DFT results

r2SCAN predicts that hexagonal Sr (strontium) (space group P6$_3$/mmc) has a formation enthalpy of -0.01 eV atom⁻¹.
N12 gives orthorhombic Al$_2$CuZnAg$_4$ (space group Cmmm) a formation enthalpy of -0.04 eV atom⁻¹.
r²SCAN+U predicts that monoclinic CsMnP$_2$O$_8$ (space group C2/m) has a formation enthalpy of -2.16 eV atom⁻¹.
r2SCAN gives hexagonal Ag$_3$Rh$_2$Mg$_3$ (space group P-62m) a formation enthalpy of -0.21 eV atom⁻¹.
r²SCAN+rVV10 predicts that hexagonal ZrH$_2$Cl$_3$ (space group P6$_3$/mmc) has a formation enthalpy of -1.40 eV atom⁻¹.
r²SCAN+rVV10 predicts that orthorhombic Zn$_2$Sb$_2$S$_5$ (space group Cmc2$_1$) has a formation enthalpy of -0.55 eV atom⁻¹.
r2SCAN predicts that tetragonal ordered GaP$_{0.6}$Sb$_{0.4}$ (space group I-4m2) has a formation enthalpy of -0.33 eV atom⁻¹.
LDA predicts that monoclinic Ca$_2$O$_2$BrCl (space group C2/m) has a formation enthalpy of -2.56 eV atom⁻¹.
SevenNet-0 (machine-learned potential) gives rhombohedral GaPtNiLa (space group R3m) a formation enthalpy of -0.79 eV atom⁻¹.
r²SCAN+rVV10 gives monoclinic In$_2$Ag$_2$Se$_3$S (space group C2) a formation enthalpy of -0.51 eV atom⁻¹.
HSE06 gives orthorhombic W$_2$NbCN$_2$ (space group Amm2) (remark: doubtful: it includes the strain energy of another functional's geometry) a formation enthalpy of -0.42 eV atom⁻¹.
r2SCAN predicts that orthorhombic Ni$_2$Co$_2$Ru$_3$Fe (space group Fmm2) (remark: doubtful) has a formation enthalpy of 0.15 eV atom⁻¹.
r²SCAN+rVV10 predicts that NaZn2GaCl6 (space group C2/c) has a formation enthalpy of -1.41 eV atom⁻¹.
MACE-MPA-0 (machine-learned potential) predicts that orthorhombic Li$_2$NaS$_9$ (space group Imm2) (remark: doubtful: it relaxed to a cell whose proportions differ from the given one's by over 8%) has a formation enthalpy of -0.38 eV atom⁻¹.
r²SCAN+rVV10 gives hexagonal VS$_2$ (vanadium disulfide) (space group P-6m2) a formation enthalpy of -1.03 eV atom⁻¹.
HSE06 predicts that tetragonal Ga$_4$InAs$_2$Sb$_3$ (space group I-4m2) (remark: doubtful: it includes the strain energy of another functional's geometry) has a formation enthalpy of -0.28 eV atom⁻¹.
LDA predicts that trigonal Ta$_2$W$_2$S$_7$Se (space group P3m1) (remark: doubtful: it includes the strain energy of another functional's geometry) has a formation enthalpy of -1.06 eV atom⁻¹.
r²SCAN+rVV10 predicts that orthorhombic TlCsHI$_3$ (space group Cmcm) has a formation enthalpy of -0.78 eV atom⁻¹.
r2SCAN predicts that orthorhombic AlPtTa$_2$ (space group Immm) has a formation enthalpy of -0.55 eV atom⁻¹.
r2SCAN gives trigonal PtZrHfS$_6$ (space group P3m1) (remark: doubtful: it includes the strain energy of another functional's geometry) a formation enthalpy of -1.36 eV atom⁻¹.
r2SCAN gives La3Ni4Ga2 (space group C2/m) a formation enthalpy of -0.48 eV atom⁻¹.
r2SCAN predicts that tetragonal Ti$_8$N$_5$ (space group P-4m2) has a formation enthalpy of -1.58 eV atom⁻¹.
r2SCAN gives orthorhombic NiMoAs (space group Pnma) a formation enthalpy of -0.17 eV atom⁻¹.
rVV10 predicts that ilmenite-type cobalt titanate has a formation enthalpy of -2.30 eV atom⁻¹. Measurements on it find a formation enthalpy of -1207 kJ/mol (298 K).
HSE06 predicts that tetragonal GdSF (gadolinium fluorosulfide) (space group P4/nmm) has a formation enthalpy of -3.18 eV atom⁻¹.
r2SCAN predicts that orthorhombic MnTi$_3$ (space group Immm) has a formation enthalpy of -0.08 eV atom⁻¹.
PET-OMAD-S+D3(BJ) (machine-learned potential) predicts that 1T-GeS2 (space group P-3m1) (remark: doubtful: it relaxed to a cell whose proportions differ from the given one's by over 8%) has a formation enthalpy of -0.45 eV atom⁻¹. Experimentally, GeS2 (P21/c) has a formation enthalpy of -125 kJ/mol (at 298 K, by fluorine bomb calorimetry).
LAK gives tetragonal Re$_5$Ta$_4$Ti (space group P4/mmm) (remark: doubtful: it includes the strain energy of another functional's geometry) a formation enthalpy of -0.56 eV atom⁻¹.
r2SCAN predicts that tetragonal ScYB$_{12}$ (space group P4/mmm) has a formation enthalpy of -0.36 eV atom⁻¹.
rev-vdW-DF2 gives tetragonal AuPdTi (space group I4mm) (remark: doubtful: it includes the strain energy of another functional's geometry) a formation enthalpy of -0.61 eV atom⁻¹.
r2SCAN predicts that V4AlSiC2 (space group P-6m2) has a formation enthalpy of -0.59 eV atom⁻¹.
HSE06 gives orthorhombic In$_6$La$_5$Sr (space group Immm) (remark: doubtful: it includes the strain energy of another functional's geometry) a formation enthalpy of -0.60 eV atom⁻¹.